Formula; Symmetry; System; Functional; Remark; Result; experiment
orthorhombic Rb2Cu2Cl5; Ima2, No. 46; -; r2SCAN+U+rVV10; -; "states at the Fermi level per eV per atom of its element (Cu 3d) 0.69; states at the Fermi level per eV per atom of its element (Cl 3p) 0.18"; -
tetragonal FeRh2Pt; I-4m2, No. 119; -; r2SCAN; -; "magnetisation 0.90 T; spin polarisation at Fermi level 23 %"; -
amorphous Zr54La38Ba8 oxide; -; -; r2SCAN+rVV10; "a learned potential made the glass; this method failed its lab check; its conductivities tend to be low"; "Allen-Feldman thermal conductivity (100 K) 0.414 W/(m K); Allen-Feldman thermal conductivity (150 K) 0.562 W/(m K); Allen-Feldman thermal conductivity (200 K) 0.663 W/(m K); Allen-Feldman thermal conductivity (250 K) 0.731 W/(m K); Allen-Feldman thermal conductivity (400 K) 0.833 W/(m K); Allen-Feldman thermal conductivity (500 K) 0.862 W/(m K)"; -
monoclinic SrMoF7; P21, No. 4; -; HSE06; -; computed least direct gap 2.21 eV; -
monoclinic HfO2; P21/c, No. 14; complex of fluorine in an interstitial position and sulfur substituting for oxygen; HSE06; "S_O–F_i(+5) can rearrange into a lower defect; the host may rearrange around S_O–F_i(+5); S_O–F_i(+5) may not be converged; S_O–F_i can rearrange into a lower defect"; "metastable transition level above valence band (+5/+4) 2.65 eV; metastable transition level below conduction band (+5/+4) 3.04 eV"; -
tetragonal TaPd; P4/nmm, No. 129; T/K = 600; r2SCAN; -; "median free path (heat carriers) 9.3 nm; median speed (heat carriers) 2.0 km/s; median lifetime (heat carriers) 4.9 ps"; -
monoclinic GeSiSe3; C2/m, No. 12; phosphorus substituting for silicon; DD-RSH-CAM; -; "transition level above valence band (+1/-1) 0.80 eV; transition level below conduction band (+1/-1) 0.98 eV"; -
orthorhombic MnAl3Ge; Pmm2, No. 25; -; r2SCAN; -; "density 4.18 g/cm³; energy above competing phases 95 meV/atom; cohesive energy 3.66 eV/atom; states at Fermi level 0.36 per eV per atom"; -
tetragonal SrIrPdSn2; P4/nmm, No. 129; -; r2SCAN; -; "shear modulus 38.9 GPa; Young's modulus 103 GPa; Poisson ratio 0.32; density 9.18 g/cm³; hydrostatic bulk modulus 94.8 GPa; universal anisotropy index 0.12"; -
tetragonal AgCd2AlS4 (001) surface; I-42m, No. 121; terminated by half a layer of Cd, with 2 S beneath; r2SCAN; -; computed gap at face 1.80 eV; -
IrSbTe; P213; Sb vacancy; DD-RSH-CAM; further charges may be stable; "transition level above valence band (+1/0) 0.44 eV; transition level below conduction band (+1/0) 0.60 eV"; -
cubic Y3MgO; Pm-3m, No. 221; -; r2SCAN+rVV10; -; "shear modulus 54 GPa; Young's modulus 130 GPa"; -
Mg2ZrIr3; Cmmm; -; r2SCAN; -; "interband ε2 (3 eV) 12; interband ε2 (5 eV) 11"; -
trigonal Zn8S3Se3Te2; P3m1, No. 156; antimony substituting for tellurium (site 1 of 2), site fraction 1/6; PBEsol; -; substitution energy 1.20 eV; -
monoclinic Hf2(PO4)2(SO4); Cc, No. 9; -; r2SCAN; -; "bulk over shear modulus 2.21; longitudinal sound speed 5.50 km/s; transverse sound speed 2.92 km/s; mean sound speed 3.27 km/s; Debye temperature 393 K; minimum lattice thermal conductivity 1.0 W/(m K)"; -
monoclinic Ba4ONF2; P2/m, No. 10; -; r2SCAN; -; "mean Bader charge (Ba) 1.30 e; mean Bader charge (O) -1.49 e; mean Bader charge (N) -1.88 e; mean Bader charge (F) -0.91 e"; -
SrBi4Fe4TiO15; Cm; -; r2SCAN+U; -; energy of formation -1.90 eV per atom; -
zinc metatitanate (10−14) (ilmenite type)/rhodium(111) interface; -; -; r2SCAN+rVV10 with HSE06 band edges; -; electron barrier 1.88 eV; -
aluminum phosphide (001)/ScGa2 interface; -; -; r2SCAN with HSE06 band edges; this method failed its lab check; "electron barrier 0.33 eV; hole barrier 1.93 eV"; -
BaZnOSe; P3m1; -; r2SCAN; -; "mean on site force constant (Ba) 100 N/m; mean on site force constant (Zn) 114 N/m; mean on site force constant (O) 135 N/m; mean on site force constant (Se) 89 N/m"; -
VPt2Ag; P4/mmm; -; r2SCAN; -; "nearest neighbours (V–Pt) 2.65 Å; nearest neighbours (Ag–Ag) 2.79 Å"; -
Sc6AsS4; Cmcm; -; r2SCAN; -; "width of hyperbolic range 0.00 eV; mean interband ε2 from 800 to 2500 nm 36"; -
rock-salt NaH; -; -; r2SCAN; -; bulk modulus 24 GPa; bulk modulus 19.4 GPa (powder, high-pressure X-ray diffraction)
cubic K2PdHgH6; Fm-3m, No. 225; -; r2SCAN; -; distance to the next valence band 2.13 eV; -
orthorhombic Zn(AsF6)F; Imma, No. 74; -; r2SCAN shifted to the HSE06 gap; -; "refractive index at long wavelengths 1.40; electronic permittivity 1.97; refractive index at 589 nm 1.41; birefringence at long wavelengths 0.008; birefringence at 589 nm 0.008; Abbe number 90"; -
In2Ge2O7; Fd-3m; Sn on In's site, in the growth that favours it most; r2SCAN with HSE06 band edges; further charges may be stable; "formation energy with Fermi level at valence band top (charge +1) -2.03 eV; formation energy with Fermi level at valence band top (charge -1) 4.89 eV"; -
AuZn(110) deposited on MgSe2(100); -; -; r2SCAN+rVV10; this method failed a lab check: work of separation; work of separation 0.847 J/m²; -
tetragonal Cd2GeSiN4; I-42m, No. 121; -1.5% isotropic strain within the (001) plane; PET-OMAD-S (machine-learned potential); -; volume 12.1 Å³ per atom; -
HfTaCr; Imma; -; r2SCAN; -; "states at the Fermi level per eV per atom of its element (Hf 5d) 1.07; states at the Fermi level per eV per atom of its element (Ta 5d) 0.83; states at the Fermi level per eV per atom of its element (Cr 3d) 0.94"; -
rhombohedral Ca3YPt8; R3m, No. 160; -; r2SCAN; -; "reflectance (450 nm) 56 %; reflectance (550 nm) 57 %; reflectance (633 nm) 56 %; reflectance (650 nm) 56 %"; -
monoclinic Mg2ZnTe3; Cc, No. 9; vacant tellurium site, 4a site (0.38, 0.08, 0.14), most favorable growth conditions for the defect; r2SCAN+rVV10 with HSE06 band edges; -; formation energy with Fermi level in mid gap 2.69 eV; -
orthorhombic ZrFeAl4; Pmma, No. 51; -; r2SCAN; metallic, and in good metals electrons carry most of the heat; "bulk over shear modulus 1.58; longitudinal sound speed 6.85 km/s; transverse sound speed 4.02 km/s; mean sound speed 4.45 km/s; Debye temperature 528 K; minimum lattice thermal conductivity 1.3 W/(m K)"; -